formula, space group, system, method, remark, result, experimental value
ordered Hf0.25Ti0.75As0.5P0.5, P3m1, -, r2SCAN, -, average interband dielectric loss factor ε″ over the 800–2500 nm band 34, -
YScCr2O6, R3, -, r²SCAN+U and HSE06, -, strongest IR peak position 462 cm-1; integrated molar absorption coefficient of the strongest IR band 4085 km/mol; summed IR intensity ΣI_IR 9484 km/mol; frequency of the highest polar LO mode 737 cm-1, -
Cu2Al3, P-3m1, -, r2SCAN, -, plasma energy ħω_p along a 6.4 eV; plasma energy along the c axis 5.8 eV, -
Mg2Ti3O8, C2/m, -, r2SCAN, -, formation enthalpy -3.2 eV atom⁻¹, -
strontium borohydride (Sr(BH4)2), Pbcn, -, r2SCAN, -, K/G 3.18; longitudinal sound velocity 4.39 km/s; S-wave velocity V_S 2.07 km/s; mean acoustic wave velocity 2.33 km/s; T_D 320 K; minimal lattice thermal conductivity (k_min) 1.0 W/mK, -
Cs2S2O3·H2O, C2/m, -, r2SCAN, -, m_h* along b 16 m0; hole mass 18° off the a-axis 25 m0; hole effective mass at 18° from the c* axis 26 m0, -
huntite-type yttrium iron borate, R32, -, r²SCAN+U, -, hole effective mass m_h* in the (001) plane 3.2 m0; c-axis hole effective mass 4.7 m0, -
Ba2Ir2Al3, C2/m, -, r2SCAN, -, imaginary part of the dielectric constant due to interband transitions at 3 eV 9.7; imaginary part of the dielectric constant due to interband transitions at 5 eV 5.4, -
V4Mo2Cr3, P-3m1, -, r2SCAN, -, elastic stiffness C11 250 GPa; elastic stiffness C12 92.4 GPa; elastic stiffness C13 98.7 GPa; elastic stiffness C33 193 GPa; elastic stiffness C44 109 GPa; elastic stiffness C14 26.7 GPa, -
C4H16I4N2O2Pb, P2_1/c, -, r²SCAN+rVV10, -, principal EFG component V_zz at the N site 1.44 ×10²¹ V/m²; electric field gradient asymmetry η at the nitrogen nucleus 0.58; abs(C_Q) for N 0.710 MHz; maximum nitrogen nuclear quadrupole resonance (NQR) frequency 0.635 MHz; principal EFG component V_zz at the Pb site -13.2 ×10²¹ V/m²; electric field gradient asymmetry η at the lead nucleus 0.17, -
Bi2O3, P63mc, electrons, r²SCAN + spin-orbit coupling, -, Seebeck coefficient S at T = 600 K and doping concentration 1e+18 cm⁻³ -551 μV K⁻¹; Seebeck coefficient S at T = 600 K and doping concentration 1e+19 cm⁻³ -357 μV K⁻¹; Seebeck coefficient S at T = 600 K and doping concentration 1e+20 cm⁻³ -190 μV K⁻¹; Seebeck coefficient S at T = 600 K and doping concentration 1e+21 cm⁻³ -72 μV K⁻¹, -
SrMg2Pd3, P6/mmm, -, r2SCAN, -, DOS(E_F) 0.33 per eV per atom, -
La2GeRuO8, C2, -, r2SCAN, -, abs(C_Q) for Ru 153 MHz; maximum ruthenium nuclear quadrupole resonance (NQR) frequency 44.1 MHz, -
K3Ba2RuO6, C2/m, -, r2SCAN, -, principal EFG component V_zz at the Ba site 21.4 ×10²¹ V/m²; electric field gradient asymmetry η at the barium nucleus 0.15; abs(C_Q) for Ba 122 MHz; maximum barium nuclear quadrupole resonance (NQR) frequency 61.2 MHz; principal EFG component V_zz at the Ru site 0.46 ×10²¹ V/m²; electric field gradient asymmetry η at the ruthenium nucleus 0.96, -
GeTe, P3m1, -, LDA, -, volume 28 Å³ per atom, GeTe (Fm-3m): volume 26.81 Å³/atom (diffraction)
Fm-3m CaS(100) on top of Fd-3m Si(100), -, -, r²SCAN+rVV10, -, interface separation energy 1.11 J/m2; minimum distance across the interface d_min 2.34 angstrom; interfacial dipole -2.22 eV, -
ScWMn4, F-43m, -, r2SCAN, -, Sc 3d projected DOS at the Fermi level (states/eV per Sc atom) 0.83; W 5d projected DOS at the Fermi level (states/eV per W atom) 1.22; Mn 3d projected DOS at the Fermi level (states/eV per Mn atom) 0.66, -
Ag2SeO4, Fddd, -, r2SCAN, -, average on-site IFC (Ag) 52 N/m; average on-site IFC (Se) 856 N/m; average on-site IFC (O) 228 N/m, -
Ag5As, Cmmm, -, r2SCAN, -, principal EFG component V_zz at the As site 2.63 ×10²¹ V/m²; electric field gradient asymmetry η at the arsenic nucleus 0.11; abs(C_Q) for As 19.8 MHz; maximum arsenic nuclear quadrupole resonance (NQR) frequency 9.91 MHz, -
Al4V2O9, P-3c1, -, r²SCAN+U, -, net magnetization 0.0 μ_B/atom, -
wurtzite-stannite copper cadmium germanium sulfide, -, Sb-on-Ge substitution, r²SCAN with HSE06 band edges, -, emission FWHM at 300 K for hole capture in charge state 0 0.30 eV, -
MgTi2O2(PO4)2, P2_1/c, Al-on-Mg substitution, r²SCAN with HSE06 band edges, further charges may be stable, emission FWHM at 300 K for hole capture in charge state 0 0.74 eV, -
Pb(111) in contact with SnO2(101), -, -, r²SCAN+rVV10 with HSE06 band edges, -, φ_Bn -0.22 eV, -
Fm-3m YH2(111) on top of R-3c AlF3(0001), -, -, r²SCAN+rVV10, this method failed a lab check: work of separation, interface separation energy 1.09 J/m2, -
skutterudite rhodium triarsenide, -, holes, HSE06 + spin-orbit coupling, -, Seebeck coefficient S at T = 900 K and doping concentration 1e+18 cm⁻³ 52 μV K⁻¹; Seebeck coefficient S at T = 900 K and doping concentration 1e+19 cm⁻³ 72 μV K⁻¹, -
Y2CoB10 (010), Pbam, "outermost layer B, subsurface Co", r2SCAN, -, E_vac − E_F 4.6 eV, -
Y6RhTe5, C2/m, -, r²SCAN+rVV10, -, product of resistivity and electron mean free path along the least favourable axis 74.1 ×10⁻¹⁶ Ω m²; spin polarisation of the current -53 %, -
TaNb2WC4, R-3m, R-3m order with 40% unlike pairs, PBEsol+DMFT, -, long-time d-shell moment in the paramagnet (maximum over sites) 0.044 Bohr magnetons; instantaneous d-shell moment (maximum over sites) 1.655 Bohr magnetons; quasiparticle mass enhancement 1.032, -
VSb4O12, P1, -, HSE06, -, max. abs. magnetic moment per V atom (within atomic spheres) 0.77 Bohr magnetons, -
Pnnm RuAs2(101) on top of Cmcm SnSe(010), -, -, r²SCAN+rVV10, -, interface separation energy 1.31 J/m2; minimum distance across the interface d_min 2.68 angstrom; interfacial dipole 0.60 eV, -
Na2CeVF8, P2/m, -, r²SCAN+U, -, n(Ce 5d) per atom summed over filled states 0.9; mean energy of the filled cerium 5d states measured from the valence band edge -6.13 eV; n(Ce 4f) per atom summed over filled states 1.2; mean energy of the filled cerium 4f states measured from the valence band edge -0.37 eV; n(V 3d) per atom summed over filled states 2.9; mean energy of the filled vanadium 3d states measured from the valence band edge -3.28 eV, -
CuInGa4Se8, P-42m, -, PBEsol, -, lowest optical phonon frequency at Γ (imaginary shown as negative) 49.86 cm-1, -